hexagonal NbB₂ was studied in PBEsol (remark: without LO-TO splitting), where its highest zone-center phonon frequency equals 809 cm-1.

trigonal Ta-Mo compound TaMo₂ (P-3m1, #164) was studied in PET-OMat-S (machine-learned potential) (remark: without LO-TO splitting), where its highest zone-center phonon frequency equals 217 cm-1.

Within SevenNet-l3i5 (machine-learned potential), ZrNbCN (P3m1) (remark: without LO-TO splitting) is found to have a highest zone-center phonon frequency of 805 cm-1.

rock-salt ScAs (Fm-3m) (+2.4% biaxial strain in the (001) plane) was studied in PBE (remark: without LO-TO splitting), where its highest zone-center phonon frequency equals 240 cm-1.

Within PBEsol, fluorite CdF2 (Fm-3m) (+2.4% biaxial strain in the (001) plane) (remark: without LO-TO splitting) is found to have a highest zone-center phonon frequency of 320 cm-1. As measured, unstrained CdF2 (Fm-3m) has a highest zone-centre phonon of 315 cm⁻¹ (300 K, Raman scattering).

trigonal ordered Sc₀.₅Al₀.₅N (P3m1, #156) (biaxially strained by +2.4% in the (0001) plane) was studied in AM05 (remark: without LO-TO splitting), where its highest zone-center phonon frequency equals 635 cm-1.

Within SevenNet-l3i5 (machine-learned potential), cubic ordered Cd₀.₂₅Zn₀.₇₅O (P-43m, #215) (remark: without LO-TO splitting) is found to have a highest zone-center phonon frequency of 495 cm-1.

Within PET-OMAD-S (machine-learned potential), cubic TaC (at a pressure of 15 GPa) (remark: without LO-TO splitting) is found to have a highest zone-center phonon frequency of 611 cm-1.

Within r2SCAN+rVV10, orthorhombic Li₂NiP₂ (lithium nickel phosphide) (Cmcm, #63) (remark: without LO-TO splitting) is found to have a highest zone-center phonon frequency of 531 cm-1.

Within PBEsol, diamond (C) (biaxially strained by -1.6% in the (001) plane) (remark: without LO-TO splitting) is found to have a highest zone-center phonon frequency of 1346 cm-1. Measurements on unstrained C (diamond, Fd-3m) find a highest zone-centre phonon of 1332 cm⁻¹ (single crystal, Raman).

Within r²SCAN, rhombohedral ordered InP₀.₅Sb₀.₅ (R-3m, #166) (remark: without LO-TO splitting) is found to have a highest zone-center phonon frequency of 186 cm-1.

rock salt LiF (biaxially strained by +1% in the (111) plane) was studied in PBEsol (remark: without LO-TO splitting), where its highest zone-center phonon frequency equals 301 cm-1. Experiment gives unstrained LiF (Fm-3m) a highest zone-centre phonon of 305.2 cm⁻¹.